compound & symmetry & method & volume per atom [Å³ per atom] & measured \\
\hline
RbMg(CO3)F & P-62m & DFT (r2SCAN) & 13.2 & volume 13.21 Å³/atom (293 K, diffraction) \\
LaAgZn2 & Fm-3m & MACE-MPA-0 (machine-learned potential) & 21.6 & - \\